hexagonal tungsten carbide (biaxial ε∥ = +2%, (0001) plane) was studied in SevenNet-0 (machine-learned potential), where its frequency of the lowest Γ-point optical mode (negative values denote imaginary frequencies) equals 386.3 cm^-1.
tetragonal tungsten phosphide (space group I41md) was studied in BLYP, where its frequency of the lowest Γ-point optical mode (negative values denote imaginary frequencies) equals 96.78 cm^-1.
Within GGA-PBEsol, NbTa2CN2 (space group P-6m2) is found to have a frequency of the lowest Γ-point optical mode (negative values denote imaginary frequencies) of 122.9 cm^-1, a basal-plane ρe-ph at 300 K of 14.77 μΩ cm, an e-ph resistivity at 300 K (I ∥ c) of 66.44 μΩ cm, an electron-phonon coupling strength λ of 0.291 and a mean free path le of conduction electrons at 300 K of 7.420 nm.
α-Ti (space group P63/mmc) was studied in r²SCAN, where its frequency of the lowest Γ-point optical mode (negative values denote imaginary frequencies) equals 148.0 cm^-1.
Within MACE-MPA-0 (machine-learned potential), orthorhombic BiCuSCl2 (space group Cmcm) is found to have a frequency of the lowest Γ-point optical mode (negative values denote imaginary frequencies) of -45.23 cm^-1.
Within MACE-MPA-0 (machine-learned potential), CaF2-type cobalt disilicide (pressure: 15 GPa) is found to have a frequency of the lowest Γ-point optical mode (negative values denote imaginary frequencies) of 354.9 cm^-1.
rhombohedral LiO3Br (space group R3m) was studied in SevenNet-0 (machine-learned potential), where its frequency of the lowest Γ-point optical mode (negative values denote imaginary frequencies) equals -53.11 cm^-1.
hexagonal AlWTiC (space group P63mc) was studied in GGA-PBEsol, where its frequency of the lowest Γ-point optical mode (negative values denote imaginary frequencies) equals 70.73 cm^-1, its basal-plane ρe-ph at 300 K equals 16.37 μΩ cm, its e-ph resistivity at 300 K (I ∥ c) equals 68.92 μΩ cm, its electron-phonon coupling strength λ equals 0.320 and its mean free path le of conduction electrons at 300 K equals 7.496 nm.
Within GGA-PBEsol, hexagonal In2CuNi3 (space group P-6m2) is found to have a frequency of the lowest Γ-point optical mode (negative values denote imaginary frequencies) of 47.04 cm^-1, a basal-plane ρe-ph at 300 K of 17.17 μΩ cm, an e-ph resistivity at 300 K (I ∥ c) of 7.373 μΩ cm, an electron-phonon coupling strength λ of 0.185 and a mean free path le of conduction electrons at 300 K of 12.85 nm.
zinc-blende ZnS (space group F-43m) (biaxial ε∥ = +2.4%, (001) plane) was studied in DFT-LDA, where its frequency of the lowest Γ-point optical mode (negative values denote imaginary frequencies) equals 281.9 cm^-1.
Within GGA-PBEsol, GaAl2P2Sb (space group P3m1) (+3% uniaxial strain along [0001]) is found to have a frequency of the lowest Γ-point optical mode (negative values denote imaginary frequencies) of 60.03 cm^-1.
Within GGA-PBEsol, calcite-type zinc carbonate is found to have a frequency of the lowest Γ-point optical mode (negative values denote imaginary frequencies) of 150.5 cm^-1, a one-third of the trace of the high-frequency dielectric tensor of 3.486, a directionally averaged lattice thermal conductivity κL at 300 K of 5.194 W/(m K), a κ_lat ⊥ c at 300 K of 5.136 W/(m K), a c-axis phonon thermal conductivity κph at T = 300 K of 5.310 W/(m K) and a direction-averaged lattice contribution to the thermal conductivity at 300 K with every element isotopically pure of 5.268 W/(m K). Experimentally, ZnCO3 (R-3c) has a thermal conductivity of 3.31 W/(m K) (polycrystal, 99% dense, 308 K, measured on a machined disk) and a thermal conductivity of 2.56 W/(m K) (smithsonite, 298 K).